DFT results

Sb3Te6Y (1 0 0) surface (P2_1/m, #11) by r2SCAN => surface energy 0.15 J/m²
NNaO (P2_1/c, #14) by r2SCAN => electrons per atom (filled shells, N 2p) 2.9, band centre from the valence band top (filled shells, N 2p) -4.70 eV, electrons per atom (filled shells, O 2p) 4.8, band centre from the valence band top (filled shells, O 2p) -3.00 eV
ordered Ag2Si0.5Ge0.5S3 (Cm, #8), at 2 GPa by LDA => hole mass (harmonic mean over directions) 0.887 m_e
Ba2UMoO6 (Fm-3m) by HSE06 => calculated band gap 2.07 eV
CuPtSb4 (P2_1/c, #14) by r2SCAN => electrons per atom (filled shells, Sb 5p) 3.3, band centre from the Fermi level (filled shells, Sb 5p) -3.33 eV
Tl (10-10) grown on YP (100) by r2SCAN+rVV10 => work of separation 0.734 J/m², shortest distance across 2.91 Å, contact potential -0.413 eV
C4Ta3Zr (Pm-3m, #221) by TM => volume 11.4 Å³ per atom
TiP2 (P4/nmm) by r2SCAN+rVV10 => volume 14.2 Å³ per atom
Ag3LaSe3 (R-3, #148) by HSE06+SOC => undoped Seebeck coefficient with scattering by density of states (900 K) -948 μV/K
Hf2MoIn (P4/mmm), at 4 GPa by PET-OMat-S (machine-learned potential) (remark: without LO-TO splitting) => highest zone-center phonon 195 cm⁻¹
Ce2MnO2S2 (C2/m, #12) by r2SCAN => formation energy -2.68 eV per atom
AuCsPRb (P2_1/m, #11) by r2SCAN+rVV10 => electron mass (along b) 0.27 m_e, electron mass (at 12° from the normal to the ab plane) 0.45 m_e, electron mass (at 12° from a) 0.50 m_e
AgBO4Zn2 (I-42m, #121) by r2SCAN+SOC (remark: The undoped crystal's own electrons and holes change the coefficient by 10 μV/K or more up to 10¹⁹ per cm³ at 900 K, and the second set's often at heavier doping and lower temperature too. Those values hang on the gap, and on giving electrons and holes the same relaxation time. r2SCAN usually makes a gap too narrow. HSE06 gives these bands a gap of 2.09 eV) => undoped Seebeck coefficient (a, 600 K) -406 μV/K, undoped Seebeck coefficient (a, 900 K) -268 μV/K, undoped Seebeck coefficient (c, 600 K) -733 μV/K, undoped Seebeck coefficient (c, 900 K) -499 μV/K
CdSiP2 (I-42d), Cd and Si on each other's sites, charge: 0 by r2SCAN => energy to exchange two nearby atoms 2.14 eV
YAgCdF6 (P42nm) by r2SCAN => calculated least direct gap 2.74 eV
AgCd2GaS4 (Pmn2_1, #31), -1.2% uniaxial strain along [001] by r2SCAN => lattice constant a 8.210 Å, lattice constant b 6.955 Å, lattice constant c 6.555 Å, density 4.709 g/cm³, mean distance to the nearest neighbour 2.377 Å, shortest distance from Ag to its first shell of neighbours 2.557 Å; vs observed: AgCd2GaS4 (Pmn21): a = 8.139, b = 6.939, c = 6.601 Å (293 K, diffraction, on the paper's own axes); unstrained AgCd2GaS4 (orthorhombic, Pmn21): density = 4.7557 g/cm³ (X-ray density)
BiSn2Sr (10-14) surface (R-3m, #166) by r2SCAN => work function 3.87 eV
Al2CoHf2Ir2Ni (P-4m2, #115), -2% uniaxial strain along [100] by PBEsol => volume 14.5 Å³ per atom
Cu2V3W5 (Pbcm, #57) by r2SCAN (remark: the magnetic order is undecided) => largest atomic moment 0.91 μB, magnetisation 0.00 T, size of the spin polarisation at Fermi level 0.00 %, lead of parallel spins over the best other order -1 meV per magnetic atom
Ga4Rh2ScY (Amm2, #38) by r2SCAN => absorption of a small sphere in water (400 to 700 nm) 19 μm²/μm³, absorption of a small sphere in water (700 to 1350 nm) 6.4 μm²/μm³
Ba5In2Al2IrO13Cl (P63/mmc) by r2SCAN => energy above hull 0.0 meV/atom, cohesive energy 5.41 eV/atom, density 6.19 g/cm³, formation energy with spin-orbit coupling -2.594 eV/atom
AuCdGe2La (I-4m2, #119) by MACE-MPA-0 (machine-learned potential) => lowest optical phonon at the zone centre (negative if imaginary) 32.71 cm⁻¹
AlCa3N3 (Cmce, #64) by r2SCAN => mean phonon frequency (Ca) 213 cm-1, mean phonon frequency (Al) 423 cm-1, mean phonon frequency (N) 426 cm-1
AlCuTe2 (Pm, #6) by r2SCAN+SOC (remark: The undoped crystal's own electrons and holes change the coefficient by 10 μV/K or more up to 10¹⁸ per cm³ at 900 K, and the second set's often at heavier doping and lower temperature too. Those values hang on the gap, and on giving electrons and holes the same relaxation time. r2SCAN usually makes a gap too narrow. HSE06 gives these bands a gap of 1.30 eV) => undoped conductivity over relaxation time (600 K) 0.00043 ×10¹⁸ per Ω m s, undoped conductivity over relaxation time (900 K) 0.019 ×10¹⁸ per Ω m s